DFT results

Q: What does DFT-r2SCAN give for YPdGe2 [Cmcm]?
A: The volume is 19 Å³/atom.

Q: What does PET-OMat-S (machine-learned potential) give for InNbO4 [P2/c] (+0.5% uniaxial strain along [010])?
A: The volume is 13 Å³/atom.
Measurements on unstrained InNbO4 (P2/c) find a volume of 11.96 Å³/atom (diffraction).

Task: estimate the DFT-r2SCAN result for Rb3DyHo2O6 [C2/m].
Answer: volume 17 Å³/atom

Q: What does r²SCAN+rVV10 give for Cs2Sc2ZrSe6 [C2/m]?
A: The volume is 30 Å³/atom.

Task: estimate the DFT-PBEsol result for Sn5GeSi4C2 [Cm] (-2% biaxial strain in the (001) plane).
Answer: volume 21 Å³/atom

Task: estimate the r²SCAN+D3(BJ) result for CsTiO6I [P312].
Answer: volume 17 Å³/atom

Q: What does SCAN+rVV10 give for LaInSi2 [P-3m1] (-4.5% biaxial strain parallel to (11-20))?
A: The volume is 22 Å³/atom.

Task: estimate the DFT-r2SCAN result for Zn4SeS2Te [Cm] (under uniaxial strain of +2.4% in the [100] direction).
Answer: volume 23 Å³/atom